Reported measurements

Q: What cell volume has been measured for NaVPO5 (P21/c, Z = 4, 293 K, diffraction)?
A: 355 Å³, or 11.10 Å³ per atom.

Task: give the experimental result for TiPbO3 (P4mm, 5 atoms per cell, 298 K, diffraction).
Answer: cell volume 63.37 Å³, or 12.67 Å³ per atom

Q: What cell volume has been measured for In2Pt (CaF2 type, Fm-3m, Z = 4)?
A: 257.3 Å³, or 21.44 Å³ per atom.

Q: What cell volume has been measured for Rb2RhF6 (trigonal, P-3m1, Z = 1, X-ray diffraction)?
A: 145.5 Å³, or 16.17 Å³ per atom.

Task: give the experimental result for EuMg2 (MgZn2 type (C14), P63/mmc, 12 atoms per cell).
Answer: cell volume 363.6 Å³, or 30.30 Å³ per atom

Q: What cell volume has been measured for KNiF3 (perovskite, Pm-3m, 5 atoms per cell, cubic perovskite cell)?
A: 64.63 Å³, or 12.93 Å³ per atom.

Task: give the experimental result for SrY2O4 (Pnma, Z = 4, diffraction).
Answer: cell volume 408.2 Å³, or 14.58 Å³ per atom

Q: What cell volume has been measured for C3H9O7N4Cl (P-1, Z = 2, 100 K, diffraction)?
A: 476.4 Å³, or 9.92 Å³ per atom.

Task: give the experimental result for C11H5N3O4 (P-1, 46 atoms per cell, 295 K, diffraction).
Answer: cell volume 527.3 Å³, or 11.46 Å³ per atom

Q: What cell volume has been measured for Y3Ru4Ge13 (Pr3Rh4Sn13 type, Pm-3n, Z = 2)?
A: 719.8 Å³, or 18.00 Å³ per atom.

Q: What cell volume has been measured for Mn2Nb9Ge8 (Pnma, 76 atoms per cell, diffraction)?
A: 1232 Å³, or 16.22 Å³ per atom.

Q: What cell volume has been measured for CaB6 (Pm-3m, 7 atoms per cell, diffraction)?
A: 71.22 Å³, or 10.17 Å³ per atom.

Task: give the experimental result for LiH (rock-salt, Fm-3m, 8 atoms per cell).
Answer: cell volume 67.68 Å³, or 8.46 Å³ per atom

Task: give the experimental result for V (Im-3m, 2 atoms per cell, diffraction).
Answer: cell volume 27.71 Å³, or 13.85 Å³ per atom

Q: What cell volume has been measured for TaMn2 (MgZn2 type (C14), P63/mmc, Z = 4)?
A: 162.6 Å³, or 13.55 Å³ per atom.

Q: What cell volume has been measured for CaTl3 (ordered Cu3Au type, Pm-3m, Z = 1)?
A: 110.9 Å³, or 27.72 Å³ per atom.

Q: What cell volume has been measured for YNi2P2 (I4/mmm, 10 atoms per cell, powder)?
A: 139 Å³, or 13.90 Å³ per atom.

Q: What cell volume has been measured for Rb2CdF4 (K2NiF4 type, I4/mmm, 14 atoms per cell)?
A: 272.4 Å³, or 19.46 Å³ per atom.

Task: give the experimental result for BaNb3O6 (R3m, hexagonal axes, 30 atoms per cell, diffraction).
Answer: cell volume 395.6 Å³, or 13.19 Å³ per atom

Q: What cell volume has been measured for Th(SiPt)2 (P4/nmm, Z = 2, diffraction)?
A: 177.2 Å³, or 17.72 Å³ per atom.

Task: give the experimental result for Cu3H2O2F4 (P21/c, 22 atoms per cell, diffraction).
Answer: cell volume 221.7 Å³, or 10.08 Å³ per atom

Task: give the experimental result for Mg2Si (Fm-3m, 12 atoms per cell).
Answer: cell volume 256.2 Å³, or 21.35 Å³ per atom

Q: What cell volume has been measured for Ag (Fm-3m, 4 atoms per cell, 293 K, diffraction)?
A: 68.22 Å³, or 17.05 Å³ per atom.

Q: What cell volume has been measured for NdBi2ClO4 (P4/mmm, 8 atoms per cell, diffraction)?
A: 137.3 Å³, or 17.16 Å³ per atom.